LaMn7O12 [C2/m] / r²SCAN+U / volume 10.5 Å^3/atom
Fe2Se3S [P21] / r²SCAN+rVV10 / volume 15.1 Å^3/atom
Zr2PN [P63/mmc] / r²SCAN+rVV10 / volume 15.1 Å^3/atom
MoReO4F2 [P4/mmm] / r²SCAN+rVV10 / volume 14.1 Å^3/atom
antifluorite K2S / r2SCAN meta-GGA / volume 33.9 Å^3/atom [experimental value: volume = 33.65 Å³/atom (diffraction)]
Nb, at 9 GPa / MACE-MPA-0 (machine-learned potential) / volume 17.4 Å^3/atom [experimental value: Nb (Im-3m) at ambient pressure: volume = 17.98 Å³/atom (diffraction)]
BaCuO3 [Pm-3m] / r²SCAN+rVV10 / volume 12.2 Å^3/atom
Y5Pb3 [P63/mcm] / r2SCAN meta-GGA / volume 29.4 Å^3/atom
TaRhAl2 [P4/mmm] / DFT-LDA / volume 14.7 Å^3/atom
CaMgGaN [Pmmn] / r²SCAN+rVV10 / volume 18.2 Å^3/atom
CaCN2 [R-3m] / AM05 / volume 14.5 Å^3/atom [experimental value: volume = 14.54 Å³/atom (diffraction)]
Na4FeI6F [F-43m] / r²SCAN+U / volume 40.9 Å^3/atom